Li4Sr3Si2N6 (C2/m) (pH: 7) was studied in a Pourbaix diagram (r²SCAN, with tabulated energies of ions and oxides), where its ΔG_pbx (pH 7, 1.23 V) equals 3.25 eV/atom, its dissolved plus gaseous atom fraction on an O- and H-free basis (pH = 7, E = 1.23 V) equals 100 % and its V(O-containing solid products)/V(parent) at pH 7, E = 1.23 V equals 0.0. Ta2MoIr (Fm-3m) (pH: 7) was studied in a Pourbaix diagram (r²SCAN, with tabulated energies of ions and oxides), where its ΔG_pbx (pH 7, 1.23 V) equals 6.87 eV/atom, its dissolved plus gaseous atom fraction on an O- and H-free basis (pH = 7, E = 1.23 V) equals 21 % and its V(O-containing solid products)/V(parent) at pH 7, E = 1.23 V equals 2.1. Within a Pourbaix diagram (r²SCAN, with tabulated energies of ions and oxides), TiCoGa5 (P4/mmm) (pH: 7) is found to have a ΔG_pbx (pH 7, 1.23 V) of 5.09 eV/atom, a dissolved plus gaseous atom fraction on an O- and H-free basis (pH = 7, E = 1.23 V) of 0.00 % and a V(O-containing solid products)/V(parent) at pH 7, E = 1.23 V of 1.8. CaPdBi2 (P4/nmm) (pH: 7) was studied in a Pourbaix diagram (r²SCAN, with tabulated energies of ions and oxides), where its ΔG_pbx (pH 7, 1.23 V) equals 2.91 eV/atom, its dissolved plus gaseous atom fraction on an O- and H-free basis (pH = 7, E = 1.23 V) equals 25 % and its V(O-containing solid products)/V(parent) at pH 7, E = 1.23 V equals 1.0. Within a Pourbaix diagram (r²SCAN+rVV10, with tabulated energies of ions and oxides), KBaAg2Te4 (I4mm) (pH: 7) is found to have a ΔG_pbx (pH 7, 1.23 V) of 2.50 eV/atom, a dissolved plus gaseous atom fraction on an O- and H-free basis (pH = 7, E = 1.23 V) of 100 % and a V(O-containing solid products)/V(parent) at pH 7, E = 1.23 V of 0.0.